DFT results

LaYPd$_{6}$ (P4/mmm, no. 123) was studied in r²SCAN, where its states at the Fermi level per eV per atom of its element (La 5d) equals 0.38, its states at the Fermi level per eV per atom of its element (La 4f) equals 0.029, its states at the Fermi level per eV per atom of its element (Y 4d) equals 0.30 and its states at the Fermi level per eV per atom of its element (Pd 4d) equals 0.069.
Within r²SCAN, the (0001) surface of Ba2H3Br (P-3m1) (ending in half a plane of Br over Ba, from the bulk band edges) is found to have a surface ionization energy of 4.97 eV.
Within r²SCAN+rVV10, Rb$_{3}$Pa$_{3}$TiS$_{8}$ (R$\bar{3}$m, no. 166) is found to have a magnetic moment of 0.00 μB per atom.
Within r²SCAN, Zr$_{2}$Cu$_{5}$Zn$_{5}$ (Pmmm, no. 47) is found to have a mean Bader basin volume (Zr) of 15.8 Å³, a mean Bader basin volume (Cu) of 13.9 Å³ and a mean Bader basin volume (Zn) of 14.2 Å³.
Within r²SCAN, CeMgGeH (P4/nmm, no. 129) is found to have a formation energy of -0.71 eV per atom.
Ca$_{2}$Ge(001) (Pnma) on top of TlAgTe(100) (Pnma) was studied in r²SCAN+rVV10, where its work of separation equals 1.30 J/m², its shortest distance across equals 2.68 Å and its interface dipole equals -0.688 eV.
Within r²SCAN+U, Ca$_{2}$NiIO$_{6}$ (P2$_{1}$/c, no. 14) is found to have a resistivity times mean free path along worst axis of 160 ×10⁻¹⁶ Ω m² and a spin polarisation of current of 21 %.
Bi$_{2}$Si$_{3}$O$_{9}$ (P6$_{3}$/m, no. 176) was studied in r²SCAN, where its mean linear thermal expansion at 300 K equals 5.9 ppm/K, its mean linear thermal expansion from 300 to 1000 K equals 6.9 ppm/K, its fully quasi harmonic thermal expansion at 300 K equals 6.1 ppm/K, its mean Gruneisen parameter at 300 K equals 0.48, its thermal pressure at 300 K equals 0.97 MPa/K and its zero point swelling equals 0.56 % of volume.
Pb4La2O7 (P-1) was studied in r²SCAN+rVV10, where its hole density of states mass equals 2.8 m_e, its effective density of valence states at 300 K equals 1.2e+20 per cm³ and its distance to the next valence band equals 0.08 eV.
SrAg$_{3}$Ga$_{2}$ (P$\bar{1}$, no. 2) was studied in r²SCAN, where its density of states within about 0.4 eV of the Fermi level equals 0.423 states/eV per atom.
Zr$_{3}$TaC$_{4}$ (Cmmm, no. 65) was studied in r²SCAN, where its mean phonon frequency (Zr) equals 221 cm-1, its mean phonon frequency (Ta) equals 138 cm-1 and its mean phonon frequency (C) equals 550 cm-1.
Within HSE06 with spin–orbit coupling, electrons in Ba2SrSnS4 (Imma) is found to have a highest power factor over relaxation time (with a coefficient of at least 100 microvolt per K, 300 K) of 4.0 ×10¹⁰ W/(m K² s).
Lu3S2 (R-3m) was studied in HSE06, where its bulk modulus equals 80 GPa.
BaAu$_{4}$In$_{4}$ (P4$_{2}$/nmc, no. 137) was studied in r²SCAN, where its states at Fermi level with spin-orbit coupling equals 0.43 per eV per atom.
Within r²SCAN, EuPdRuGe$_{2}$ (I$\bar{4}$m2, no. 119) is found to have a volume of 18.6 Å³ per atom.
Within LAK, CaIn$_{2}$ (P6$_{3}$/mmc, no. 194) (+4.5% biaxial strain parallel to (11$\bar{2}$0)) is found to have a density of states within about 0.2 eV of the Fermi level of 0.142 states/eV per atom.
MgAu6Zn (P4/mmm) was studied in r²SCAN, where its elastic constant (C11) equals 153 GPa, its elastic constant (C12) equals 124 GPa, its elastic constant (C13) equals 127 GPa, its elastic constant (C33) equals 157 GPa, its elastic constant (C44) equals 31.1 GPa and its elastic constant (C66) equals 25.8 GPa.
a MoIr/c-BN(110) Schottky contact was studied in r²SCAN, where its interface energy equals 4.02 J/m².
Within HSE06, Ir$_{4}$Pt (I4/m, no. 87) is found to have a volume of 14.2 Å³ per atom.
Within r²SCAN, La$_{3}$Au$_{4}$Al$_{2}$ (C2/m, no. 12) is found to have an absorption of a small sphere in water (400 to 700 nm) of 25 μm²/μm³ and an absorption of a small sphere in water (700 to 1350 nm) of 5.4 μm²/μm³.
Within r²SCAN+rVV10 with HSE06 band edges, Pbam PbZrO3(001) on F-43m AlP(100) is found to have a valence offset (film less substrate) of -1.83 eV and a conduction offset (film less substrate) of -0.56 eV.
Within HSE06, ZrO$_{2}$ (P4$_{2}$/nmc, no. 137) is found to have a volume of 11.2 Å³ per atom. Measurements on it find a volume of 11.16 Å³/atom (diffraction).
Within r²SCAN, Li$_{4}$Cd$_{2}$Sn (R$\bar{3}$m, no. 166) is found to have a resistivity times mean free path along worst axis of 31.1 ×10⁻¹⁶ Ω m².
The (110) surface plane of MoPt$_{5}$Cu$_{4}$ (P4/mmm, no. 123) (slab thickness = 3.9 Å) was studied in r²SCAN, where its surface energy equals 2.17 J/m².